First-principles data

Formula; Space group; Case; Functional; Remark; Result; experimental value
CaSiZn; P63/mmc; -; DFT-r2SCAN; -; "mass density 3.51 g/cc; decomposition energy ΔEd (compound minus competing phases) -55 meV/atom; E_coh 3.27 eV/atom; total density of states (TDOS) at EF 0.14 per eV per atom"; -
AsRh2; Pnma; -; the RPA on formation and cohesion (on PBEsol's orbitals); -; RPA cohesive energy 4.96 eV/atom; -
LiCoF4; Cmmm; -; a learned potential, harmonic, on a structure that the potential relaxed and DFT didn't; -; "MLIP-predicted lowest ω_opt(Γ) (< 0 if imaginary) 78 cm-1; highest Γ-point phonon frequency without LO-TO splitting (machine-learning potential) 583 cm-1; lowest phonon frequency at cell-doubling wavevectors from a machine-learning potential (negative if imaginary) 81 cm-1; MLIP minimum phonon frequency ω_min (negative if imaginary, otherwise 0) 0 cm-1; upper limit of the phonon spectrum predicted by an ML potential 672 cm-1; average phonon frequency from a machine-learning interatomic potential 310 cm-1"; -
AlSb; F-43m; +3% biaxial strain in the (110) plane, other dimensions held; PET-MAD-S 1.6 (machine-learned potential); -; "E_strain 19.57 meV/atom; mean in-plane stress (negative in compression) 3.343 GPa"; -
B32 CdLi; -; -; DFT-PBEsol; -; "C44 36.50 GPa; Poisson's ratio from the Hill-averaged bulk and shear moduli 0.310"; -
galena (PbS); -; -; GW (G0W0@LDA); -; calculated direct band gap 0.619 eV; smallest direct gap 0.41 eV (rocksalt, 300 K, direct)
AgAuS; Cmcm; -; DFT-r2SCAN; -; net magnetic moment μ 0.0 μB/atom; -
BiI6Li2Y; P21/m; -; r2SCAN+D4; -; formation energy -1.2 eV/atom; -
GeHKSn; P3m1; -; DFT-r2SCAN; -; high-frequency dielectric constant ε∞ (r2SCAN) 10.01; -
NaMn2GaO4; I-4; -; DFT-r2SCAN; -; "largest atom-resolved magnetic moment 3.94 μB; magnetization 0.00 T; energy of the lowest non-ferromagnetic order relative to the ferromagnetic state -140 meV per magnetic atom"; -
4H hexagonal Ag; -; -4.5% biaxial strain in the (0001) plane, other dimensions held; DFT-r2SCAN; doubtful; E_strain 65.00 meV/atom; -
IrSiY; F-43m; -; DFT-r2SCAN; -; formation energy -0.6 eV/atom; -
AlB2-type B2Hf; P6/mmm; -; DFT-PBEsol; -; "N(E) within ~0.2 eV of EF 0.101 states/eV per atom; Hill shear modulus 256.1 GPa; Hill-averaged Young's modulus 581.6 GPa; C11 624.4 GPa; C12 70.86 GPa; C13 132.7 GPa"; shear modulus 228 GPa, Young's modulus 500 GPa (AlB2 type)
AlH3; R-3c; at 5 GPa; revPBE+D3(BJ); -; calculated electronic band gap 3.0 eV; AlH3 (R-3c) at ambient pressure: optical gap 3.72 eV (powder, UV-vis diffuse reflectance absorption edge)
AsO4Sb; P21/m; -; DFT-HSE06; -; "calculated direct band gap 5.03 eV; mass density 4.43 g/cc; decomposition energy ΔEd (compound minus competing phases) -1 meV/atom"; -
C2O2Ti3; R-3m; -; r2SCAN+rVV10; -; atomic volume 11 Å3/atom; -